Simulation summary

| formula | symmetry | case | theory | remark | result | lab value |
|---|---|---|---|---|---|---|
| hexagonal CSiO4 | P63 | - | SevenNet-0 (machine-learned potential) | - | lowest optical phonon at the zone centre (negative if imaginary) -102.0 cm⁻¹ | - |
| monoclinic titanium orthosilicate | P2 | Al-for-Ti substitution (AlTi) (site 2 of 2), on 1 of 6 sublattice sites | r²SCAN | - | theoretical widest gap near the Fermi level 4.070 eV; theoretical gap between filled and empty levels 0.000 eV | - |
| trigonal BiGdO3 | P3m1 | - | r²SCAN | - | largest atomic moment 6.87 μB; magnetisation 0.00 T; lead of parallel spins over the best other order -2 meV per magnetic atom | - |
| orthorhombic Li2NaB2O4F | Ibam | - | r²SCAN | - | density 2.35 g/cm³; cohesive energy 5.47 eV/atom | - |
| tetragonal NiCo2FeZr2Si4 | P-4m2 | - | r²SCAN | - | magnetic moment 0.0 μB per atom | - |
| CrB-type GaLu | - | - | PBE | - | magnetic moment 0.0 μB per atom | - |
| monoclinic Fe11NaO16 | C2 | - | r2SCAN+U | - | formation energy -1.7 eV per atom | - |
| Zn2SSe | P3m1 | -1.5% biaxial strain in the (0001) plane | HSE06@PBE | - | theoretical smallest direct gap 2.635 eV | - |
| hexagonal RhBO3 | P63/m | - | r²SCAN | - | magnetic moment 0.0 μB per atom | - |
| tetragonal ordered Sc0.5In0.5N | P4/mmm | at p = 6 GPa | HSE06 | - | theoretical band gap 1.6 eV | - |
| rhombohedral Lu2CCl2 | R-3m | - | r2SCAN+rVV10 | or more | electron mass in the heaviest direction 50 mₑ | - |
| orthorhombic AlPt2 | Pnma | - | r2SCAN+rVV10 | - | formation energy -0.9 eV per atom | AlPt2 (Pmma): formation enthalpy -264 kJ/mol (quoted from the de Boer 1988 and Pretorius 1991 compilations) |
| rhombohedral Co3TaB2 | R-3m | - | r²SCAN | - | magnetic moment 0.0 μB per atom | - |
| NdCrO4 | I41/amd | - | r2SCAN+U | - | formation energy -2.7 eV per atom | - |
| tetragonal Al2GaBN4 | I-42m | +1.6% biaxial (100) strain at constant perpendicular cell length | PBEsol | - | electron effective mass 0.40 electron masses | - |
| cubic MnTa | Pm-3m | - | r²SCAN | - | magnetic moment 0.0 μB per atom | - |